Calculated properties

formula & symmetry & system & functional & result & measured \\
\hline
Ti$_9$In$_3$O$_2$ (titanium indium oxide) & P-3m1 & non-spin-polarized & r²SCAN & volumetric mass density 6.16 g/cm3; cohesion energy 4.89 eV atom⁻¹; N(E$_F$) 0.763 per eV per atom & - \\
lithium peroxide & R3m & - & HSE & calculated direct gap E$_g$^dir 4.07 eV & Li2O2 (P63/mmc): optical gap = 3.0 eV (powder, 295 K, UV/Vis diffuse reflectance) \\